We ran r2SCAN on ZnIn4P4S (No. 160) (remark: signs depend on the cell's orientation) and found that its NLO coefficient d33 is 72.1 pm/V, its NLO coefficient d22 is -44.3 pm/V and its NLO coefficient d31 is -25.4 pm/V.
When CO2 (No. 5) ((001) biaxial strain, ε = -1%) is calculated with r2SCAN, the εs is 5. Experimentally, unstrained CO2 (Pa-3) has a static permittivity of 2.12 (polycrystal, 96% dense, time-domain reflectometry).
When cubic WO3 ((111) biaxial strain, ε = +3.6%) is calculated with PBEsol, the theoretical minimum direct band gap is 1.319 eV. Experimentally, unstrained WO3 (P21/c) has a smallest direct gap of 3.5 eV (direct optical gap, photoelectrochemical).
We ran r2SCAN on La2Ga2Ge (No. 63) and found that its unscreened plasma frequency is 2.50 eV, its √⟨v_F²⟩ is 3.95 ×10⁵ m/s, its product of resistivity and mean free path is 33.1 ×10⁻¹⁶ Ω m², its ħω_p,min is 0.95 eV, its Drude plasma energy (maximum over directions) is 3.36 eV and its product of bulk resistivity and mean free path (ρ0λ) along the optimal axis is 17.7 ×10⁻¹⁶ Ω m².
We ran r2SCAN+rVV10 with HSE06 band edges on interstitial tellurium (Te_i) in HgCd3Te4 (No. 215) and found that its ε(+/2+) − Ev is 0.17 eV, its Ec − ε(+/2+) is 0.95 eV, its ε(0/+) − Ev is 0.29 eV and its Ec − ε(0/+) is 0.83 eV.
When an iron-on-magnesium substitution (Fe_Mg) in Mg3Se2S (No. 9) (crystallographic site 4a located at 0.0, 0.24, 0.51) is calculated with r2SCAN+rVV10 with HSE06 band edges, the ε(0/+) − Ev is 1.50 eV, the Ec − ε(0/+) is 2.35 eV, the ε(-/0) − Ev is 3.62 eV and the Ec − ε(-/0) is 0.23 eV.
We ran PBEsol on HfTi2PdNi3Sb4 (No. 6) and found that its ΔHf is -0.5 eV per atom.
When AcHS (No. 194) (T = 600 K) is calculated with r2SCAN, the 50% thermal conductivity accumulation frequency is 64 cm-1 and the 90% thermal conductivity accumulation frequency is 131 cm-1.
We ran r2SCAN on Mn6Si2B (P-62m) and found that its bare conduction-electron plasma energy Ep is 3.93 eV, its minimum principal-axis bare plasma energy ħω_p,min is 3.06 eV, its lowest plasmon energy ħω_pl is 20.19 eV, its solar absorptance of an opaque sample is 45 %, its daylight transmittance of a 10 nm film is 26 % and its bandwidth of hyperbolic dispersion is 0.00 eV.
We ran BEEF-vdW on MnCu2Zn (No. 123) ((001) biaxial strain, ε = -1.5%) and found that its magnetic moment is 0.0 μB/atom.
We ran r2SCAN on Ni4Rh4Pt (I4/mmm) and found that its per-atom electron population of the occupied Ni(3d) states is 8.7, its centre of gravity of the occupied Ni 3d states with respect to the Fermi energy is -2.16 eV, its per-atom electron population of the occupied Rh(4d) states is 8.2, its centre of gravity of the occupied Rh 4d states with respect to the Fermi energy is -3.02 eV, its per-atom electron population of the occupied Pt(5d) states is 8.9 and its centre of gravity of the occupied Pt 5d states with respect to the Fermi energy is -3.89 eV.
We ran r2SCAN+rVV10 on C13H12Cl2N4OPb (No. 2) and found that its shortest Pb–N bond length is 2.59 Å.
We ran r2SCAN+rVV10 on KCeUS4 (No. 74) and found that its U atomic magnetic moment μ(U) is 1.94 Bohr magnetons.
When NaLiWO4 (No. 91) is calculated with r2SCAN, the modulus of rigidity (G) is 29 GPa and the modulus of elasticity is 75 GPa.
We ran r2SCAN on Mg5Rh6Ga (Immm) and found that its ρλ along the worst axis is 10.6 ×10⁻¹⁶ Ω m².
When Ni4GaAl (C2/m) is calculated with r2SCAN, the interband ε2 at 3 eV is 8.6 and the interband ε2 at 5 eV is 9.3.
When Ga3AlSbP3 (No. 6) is calculated with HSE06, the theoretical E_gap is 1.0 eV.
When NiAu (R-3m) (on the lattice of PtAu) is calculated with MS-B86bl, the average DOS within approximately ±0.2 eV of the Fermi level is 1.263 states/eV per atom, the average Fermi velocity is 3.072 10⁵ m/s, the spin polarization near the Fermi level is -74.35 % and the max. atomic spin moment ms is 0.796 Bohr magnetons.
When Cs2AuH2 (No. 166) is calculated with r2SCAN+rVV10, the barrier height for layer gliding is 0.22 meV/Å² and the barrier height for layer gliding (at the higher-barrier gap where there are two) is 0.22 meV/Å².
We ran r2SCAN+rVV10 on MgSbTe2I (No. 166) and found that its barrier height for layer gliding is 1.04 meV/Å² and its barrier height for layer gliding (at the higher-barrier gap where there are two) is 2.06 meV/Å².
We ran HSE06 on a magnesium-on-copper substitution (Mg_Cu) in Cu2Al2SeS3 (No. 5) and found that its ε(-/+) − Ev is 2.42 eV and its Ec − ε(-/+) is 0.43 eV.
We ran r2SCAN+rVV10 shifted to the HSE06 gap on CdAt (No. 164) and found that its ordinary-ray index of refraction at a wavelength of 589 nm is 2.73 and its refractive index for 589 nm light polarised parallel to the c-axis is 3.13.
We ran r2SCAN with HSE06 band edges on Fe on Be's site in BeCN2 (I-42d) and found that its emission FWHM at room temperature for hole capture in charge state -1 is 0.80 eV.
We ran r2SCAN on Ba3Cr2S6 (No. 167) and found that its pressure derivative of the highest mode frequency is 5.1 cm-1/GPa, its Grüneisen constant of the highest-frequency vibration is 0.91, its smallest Gruneisen parameter of phonon modes at 50 cm-1 and above is 0.64 and its modulus of volume elasticity is 58 GPa.
We ran a hydrogen-like model (on r2SCAN+rVV10's band mass) on interstitial hydrogen (H_i) in Ag2CdSnTe3S (No. 8) (remark: a hydrogen-like estimate) and found that its distance of the deepest charge transition level from the closer band edge is 0.01 eV and its donor energy level below the bottom of the conduction band is 0.01 eV.
We ran r2SCAN+rVV10 on NaPuSn2Br8 (No. 2) and found that its ΔHf is -1.3 eV per atom.
When Sr3CoFe2O9 (No. 12) is calculated with HSE06, the theoretical single-spin-channel band gap is 1.71 eV.
We ran r2SCAN with HSE06 band edges on a selenium-on-arsenic substitution (Se_As) in Ti2Ru3As2 (No. 160) (Wyck. 3a, frac. coords. 0 0 0.74, most defect-favoring growth limit) (remark: further charges may be stable) and found that its formation energy at the VBM for charge state +1 is 1.04 eV and its formation energy at the VBM for charge state 0 is 1.92 eV.
We ran r2SCAN on NiRh4Zn2Sn (No. 123) and found that its absorption cross section per particle volume (C_abs/V) for a small sphere immersed in water, 400 to 700 nm is 15 μm²/μm³ and its absorption cross section per particle volume (C_abs/V) for a small sphere immersed in water, 700 to 1350 nm is 4.3 μm²/μm³.
When Pd15PtSn4 (P4/mmm) is calculated with r2SCAN, the interband ε2 at 0.5 eV is 101, the interband ε2 at 0.75 eV is 64, the interband ε2 at 1 eV is 59, the interband ε2 at 1.25 eV is 49, the interband ε2 at 1.5 eV is 35 and the interband ε2 at 2 eV is 27.
When Ba2SrCaSe3S (No. 1) is calculated with HSE06, the ΔHf is -2.2 eV per atom.
We ran r2SCAN on LiCaCd3InO6 (No. 5) and found that its magnetic moment is 0.0 μB/atom.